Benchmark for LaIr3 (R-3m)

Band gap: calculated: r²SCAN 0.00 eV; GGA-PBE 0.00 eV; LAK 0.00 eV; GGA-PBEsol 0.00 eV; revTPSS 0.00 eV; optB88-vdW 0.00 eV; rev-vdW-DF2 0.00 eV; r2SCAN+rVV10 0.00 eV; SCAN 0.00 eV; HSE 0.00 eV; optB86b-vdW 0.00 eV; PBEsol+SOC 0.00 eV; DFT-LDA 0.00 eV; vdW-DF-cx 0.00 eV | measured: 0 eV (a metal, no gap)
Lattice constant a: calculated: r²SCAN 5.391 Å; DFT-LDA 5.312 Å; GGA-PBE 5.409 Å; rVV10 5.471 Å; PBE0 5.364 Å; MS2 5.341 Å; SCAN 5.359 Å; optB88-vdW 5.415 Å; r2SCAN0 5.353 Å; HSE 5.361 Å; r2SCAN+D4 5.37 Å; r2SCAN+rVV10 5.367 Å; vdW-DF-cx 5.355 Å; GGA-PBEsol 5.345 Å | measured: 5.32 Å (rhombohedral PuNi3 type, hexagonal setting, diffraction)
Lattice constant c: calculated: r2SCAN+D3 26.45 Å; r2SCAN+rVV10 26.46 Å; HSE 26.38 Å; GGA-PBE 26.69 Å; optB86b-vdW 26.55 Å; PBE+D3 26.46 Å; vdW-DF-cx 26.42 Å; r²SCAN 26.59 Å; DFT-LDA 26.23 Å; r2SCAN0 26.42 Å; GGA-PBEsol 26.38 Å; LAK 26.8 Å; PBE0 26.49 Å; BEEF-vdW 26.8 Å | measured: 26.34 Å (rhombohedral PuNi3 type, hexagonal setting, diffraction)